First-principles data

* B2 IrAl (Pm-3m): DFT-PBEsol Poisson's ratio (Hill average) 0.324, longitudinal speed of sound in a polycrystal 5.284 km/s, transverse speed of sound in a polycrystal 2.696 km/s, elastic Debye temperature 379.2 K
* rock-salt potassium iodide, at a pressure of 1 GPa: DFT-PBEsol Poisson's ratio (Hill average) 0.320, longitudinal speed of sound in a polycrystal 2.769 km/s, transverse speed of sound in a polycrystal 1.425 km/s, elastic Debye temperature 138.6 K [observed: KI (rock salt, Fm-3m) at ambient pressure: Poisson's ratio 0.283 (single crystal, 300 K, Hill average of single-crystal constants, ultrasonic pulse), longitudinal speed of sound 2.498 km/s (single crystal, 300 K, Hill average of single-crystal constants, ultrasonic pulse), transverse speed of sound 1.375 km/s (single crystal, 300 K, Hill average of single-crystal constants, ultrasonic pulse); KI (rocksalt, Fm-3m) at ambient pressure: Debye temperature 132 K (calorimetric, low-temperature limit)]
* antifluorite sodium telluride: DFT-PBEsol Poisson's ratio (Hill average) 0.260, longitudinal speed of sound in a polycrystal 3.434 km/s, transverse speed of sound in a polycrystal 1.956 km/s, elastic Debye temperature 204.3 K
* double perovskite cesium silver indium bromide (No. 225): DFT (r2SCAN) Poisson's ratio (Hill average) 0.316, longitudinal speed of sound in a polycrystal 2.959 km/s, transverse speed of sound in a polycrystal 1.534 km/s, elastic Debye temperature 158.0 K
* beta-lead(II) fluoride: optB88-vdW Poisson's ratio (Hill average) 0.346, longitudinal speed of sound in a polycrystal 3.844 km/s, transverse speed of sound in a polycrystal 1.864 km/s, elastic Debye temperature 238.4 K [observed: Poisson's ratio 0.334 (fluorite, single crystal, 298 K, Hill average of single-crystal constants, resonance), longitudinal speed of sound 3.431 km/s (fluorite, 300 K, Hill average of single-crystal elastic constants, ultrasonic pulse), transverse speed of sound 1.72 km/s (fluorite, polycrystal), Debye temperature 230 K (fluorite, low-temperature limit)]
* NaCl-type rubidium iodide: DFT-PBE Poisson's ratio (Hill average) 0.280, longitudinal speed of sound in a polycrystal 2.172 km/s, transverse speed of sound in a polycrystal 1.200 km/s, elastic Debye temperature 106.4 K [observed: Poisson's ratio 0.31 (polycrystal, 298 K), longitudinal speed of sound 2.245 km/s (298 K), transverse speed of sound 1.198 km/s (298 K), Debye temperature 102 K (from elastic constants)]
* rock-salt AgCl (Fm-3m): DFT (LDA) Poisson's ratio (Hill average) 0.440, longitudinal speed of sound in a polycrystal 3.627 km/s, transverse speed of sound in a polycrystal 1.192 km/s, elastic Debye temperature 150.7 K [observed: Poisson's ratio 0.41 (cerargyrite), longitudinal speed of sound 3.132 km/s (rock salt, 293 K, Hill average of single-crystal constants, ultrasonic pulse), transverse speed of sound 1.206 km/s (rock salt, 300 K, Hill average of single-crystal constants, ultrasonic pulse), Debye temperature 183 K (298 K, calorimetric, room temperature fit)]
* beta-strontium bromide: DFT-PBEsol Poisson's ratio (Hill average) 0.340, longitudinal speed of sound in a polycrystal 3.338 km/s, transverse speed of sound in a polycrystal 1.643 km/s, elastic Debye temperature 172.0 K
* cesium sodium bismuth chloride (No. 225): DFT-PBEsol Poisson's ratio (Hill average) 0.281, longitudinal speed of sound in a polycrystal 2.989 km/s, transverse speed of sound in a polycrystal 1.649 km/s, elastic Debye temperature 173.2 K
* Ti2RuAl (No. 225): DFT-PBEsol Poisson's ratio (Hill average) 0.409, longitudinal speed of sound in a polycrystal 5.864 km/s, transverse speed of sound in a polycrystal 2.296 km/s, elastic Debye temperature 315.1 K
* carbon (No. 227): DFT-PBEsol Poisson's ratio (Hill average) 0.080, longitudinal speed of sound in a polycrystal 18.03 km/s, transverse speed of sound in a polycrystal 12.19 km/s, elastic Debye temperature 2226 K [observed: Poisson's ratio 0.069 (diamond), longitudinal speed of sound 18200 m/s (diamond, natural diamond), transverse speed of sound 12300 m/s (diamond), Debye temperature 1860 K (diamond, 3-layer polytype, calorimetric, fitted where Cm = half of 3R)]
* CsCl-type cesium bromide (No. 221): DFT-PBEsol Poisson's ratio (Hill average) 0.250, longitudinal speed of sound in a polycrystal 2.484 km/s, transverse speed of sound in a polycrystal 1.434 km/s, elastic Debye temperature 140.8 K [observed: Poisson's ratio 0.259 (CsCl structure, 300 K, Hill average of single-crystal constants, ultrasonic pulse), longitudinal speed of sound 2.491 km/s (CsCl type, single crystal, 286 K, Hill average of single-crystal constants, ultrasonic pulse), transverse speed of sound 1.393 km/s (CsCl structure, polycrystal, derived from elastic constants and density, VRH average), Debye temperature 123 K (CsCl structure, 298 K, from Debye-Waller factors, X-ray/neutron diffraction or Mossbauer)]